K6Si2O7 (P2_1/c), for T = 300 K; r2SCAN; percentage ratio of third-order to harmonic forces under classical thermal sampling 18
La2MgNi3P4 (P-4m2); r2SCAN; enthalpy of formation -1.04 eV atom⁻¹
Li2AgNpCl8 (P-1); r2SCAN+rVV10; average volume per atom 24.9 A^3/atom
Li2BeSiO4 (C2221); r2SCAN; powder d_eff 0.08 pm/V; maximum second-order NLO coefficient d for co-polarized fundamental and SH waves 0.11 pm/V; nonlinear optical Miller delta δM 0.019 pm/V
N (C222_1); r2SCAN+D3(BJ); theoretical band gap 8.09 eV [experiment: N2 (Pa-3): optical gap 8.5 eV (film, 6 K, VUV absorption)]
ScHf2As3 (C2/m); r2SCAN; plasma frequency ωp 2.99 eV; rms Fermi velocity ⟨v_F²⟩^(1/2) 4.58 ×10⁵ m/s; electrical resistivity times electron MFP 26.6 ×10⁻¹⁶ Ω m²; smallest principal plasma frequency 2.51 eV; maximum Drude plasma frequency 3.44 eV; resistivity–mean free path product along the best axis 20.7 ×10⁻¹⁶ Ω m²
Na6AgCl8 (Fm-3m); r2SCAN; wavelength of the reflectance dip 520 nm; dip reflectance 3 %
AlxGa1−xAs (x = 0.875)/AlAs1−xPx (x = 0.0625) interface, coherently strained to (110)-oriented GaAs; HSE06+SOC; Ec(AlAs0.9375P0.0625) - Ec(Al0.875Ga0.125As) -0.0880 eV; Ev(Al0.875Ga0.125As) - Ev(AlAs0.9375P0.0625) 0.113 eV; theoretical energy gap of Al0.875Ga0.125As 1.96 eV; theoretical energy gap of AlAs0.9375P0.0625 1.99 eV